Computed values

When trigonal WMoReB₆ (P3m1) is calculated with DFT (r2SCAN), the cell volume per atom is 9.1 Å3/atom.

We ran PET-OMat-S (machine-learned potential) on tetragonal GaAlN₂ (P4/mmm) (-2.4% (001) biaxial strain) and found that its cell volume per atom is 8.9 Å3/atom.

In the lab, Be (P63/mmc) at ambient pressure shows a volume of 8.11 Å³/atom (diffraction). When hexagonal beryllium (Be) (P6₃/mmc) (at 6 gigapascals) is calculated with PET-OMAD-S (machine-learned potential), the cell volume per atom is 7.5 Å3/atom.

We ran DFT (r2SCAN) on hexagonal RaSn₅ (P6/mmm) and found that its cell volume per atom is 31.6 Å3/atom.

We ran r²SCAN+U on rhombohedral Ni₂CoTeO₆ (R3) and found that its cell volume per atom is 10.6 Å3/atom.

We ran PET-MAD-S 1.6 (machine-learned potential) on trigonal InAl₂N₃ (P-3m1) and found that its cell volume per atom is 9.7 Å3/atom.

When tetragonal LiBCl₄ (I-4) is calculated with r²SCAN+rVV10, the cell volume per atom is 22.1 Å3/atom.

When cubic LuHgBr₃ (Pm-3m) is calculated with DFT (r2SCAN), the cell volume per atom is 32.9 Å3/atom.

We ran SevenNet-0 (machine-learned potential) on Ti₂AlC MAX phase (at 15 gigapascals) and found that its cell volume per atom is 12.7 Å3/atom.

When In4AlP5 (R3m) is calculated with DFT-PBE, the cell volume per atom is 25.2 Å3/atom.

When rhombohedral MnNiC₂O₆ (R-3) is calculated with PET-OMat-S (machine-learned potential), the cell volume per atom is 10.0 Å3/atom.

We ran r²SCAN+rVV10 on rhombohedral CsTlY₂Te₄ (R-3m) and found that its cell volume per atom is 36.4 Å3/atom.